According to GGA-PBEsol, half-Heusler YPtSb has a longitudinal sound velocity v<sub>l</sub> (polycrystalline) of 4.332 km/s, a v<sub>t</sub> (polycrystal) of 2.346 km/s and a Debye temperature from elastic constants of 273.3 K. When it is measured, the longitudinal speed of sound is 4.409 km/s (polycrystal, 92.4% dense, ultrasonic pulse echo), the transverse speed of sound is 2.512 km/s (polycrystal, 92.4% dense, ultrasonic pulse echo) and the Debye temperature is 283 K (polycrystal, 92.4% dense, from elastic constants, from ultrasonic pulse-echo speeds of sound).
At the GGA-PBEsol level, Sc<sub>3</sub>BPb in Pm-3m, cubic shows a longitudinal sound velocity v<sub>l</sub> (polycrystalline) of 5.504 km/s, a v<sub>t</sub> (polycrystal) of 3.455 km/s and a Debye temperature from elastic constants of 418.2 K.